DFT results

Q: What does r2SCAN meta-GGA give for MnCs2F2Cl4 (I4/mmm, No. 139)?
A: The formation energy from the elements is -2.17 eV per atom.

Task: estimate the r2SCAN meta-GGA result for Al4Ga3CuSr2 (P-4m2, No. 115).
Answer: B_0 64 GPa

Q: What does r2SCAN meta-GGA give for Sc2TeSe3 (P1)?
A: The lattice parameter along the a axis is 6.739 Å, the unit-cell edge length b is 6.801 Å, the lattice constant c is 7.598 Å, the mass density is 4.793 g/cm^3, the mean nearest-neighbour (NN) spacing is 2.632 Å and the d_min(Se–first shell) is 2.383 Å.

Q: What does r2SCAN meta-GGA give for Li3SbO4 (P2/c) (at 300 K)?
A: The grain-interior phonon thermal conductivity parallel to a at 100 nm grain size is 2.9 W m-1 K-1, the lattice thermal conductivity along the b axis within a single 100 nm grain is 2.8 W m-1 K-1 and the lattice contribution to the thermal conductivity along c within one grain of size 100 nm is 3.9 W m-1 K-1.

Q: What does r2SCAN+rVV10 give for the Cd2YKTe4 (0001) surface (P-3m1, No. 164)?
A: The γ_surf is 0.47 J m⁻².

Q: What does DFT-LDA give for A15 SnV3?
A: The formation energy from the elements is -0.10 eV per atom.
Experimentally, it has a formation enthalpy of -0.173 eV/atom (cubic, 298 K).

Task: estimate the r2SCAN+U result for Mn2TiV3P6O24 (P1, No. 1).
Answer: magnetic moment 0.00 μB per atom

Task: estimate the r2SCAN+rVV10 result for a film of Nb2C(100) on MgAl2C2(10-11).
Answer: shortest nearest-neighbor distance across the interface 1.98 Å and interface dipole potential step ΔV 0.322 eV

Task: estimate the r2SCAN meta-GGA result for Al2Cu5Fe (P4/mmm, No. 123).
Answer: magnetic moment 0.32 μB per atom

Q: What does r2SCAN meta-GGA give for Mg22Li2N7F25 (P4/mmm, No. 123)?
A: The magnetic moment is 0.00 μB per atom.

Task: estimate the PET-OMat-S (machine-learned potential) result for high-pressure clinoenstatite (MgSiO3) (C2/c) (-1.5% biaxial strain in the (001) plane).
Answer: atomic volume 10.3 Å³ per atom
Measurements on unstrained MgSiO3 (Pbca) find a volume of 10.39 Å³/atom (diffraction).

Task: estimate the PBEsol+DMFT result for Sn3Nb2SSe9 (P3m1, No. 156).
Answer: max. long-lived d moment (PM state) 0.274 μ_B, largest instantaneous d-shell magnetic moment 1.721 μ_B and quasiparticle mass enhancement 1/Z 1.195

Q: What does PET-OMAD-S (machine-learned potential) give for ordered WGe0.5Si1.5 (P4/nmm, No. 129)?
A: The lowest ω_opt(Γ) (< 0 if imaginary) is 125.0 cm⁻¹.

Task: estimate the GGA-PBEsol result for PdKRbCl4 (Pmmm, No. 47).
Answer: average high-frequency dielectric constant 2.777 and zero-frequency electronic refractive index (directional average) 1.667

Task: estimate the PBEsol+DMFT at 600 K with a fixed double counting result for VTi2Mg3N6 (C2/m, No. 12) (double counting: fixed, bands: pbesol, kelvin: 600).
Answer: magnetic-ion contribution to the states at the poorer edge of the DMFT gap (0 if there is no gap or a wide band sets it) 0.00 %

Q: What does r2SCAN with HSE06 band edges give for a missing oxygen atom (VO) in calcite-type indium borate (at the chemical potential limit most favorable to the defect)?
A: The formation energy with the Fermi level at midgap is 1.58 eV.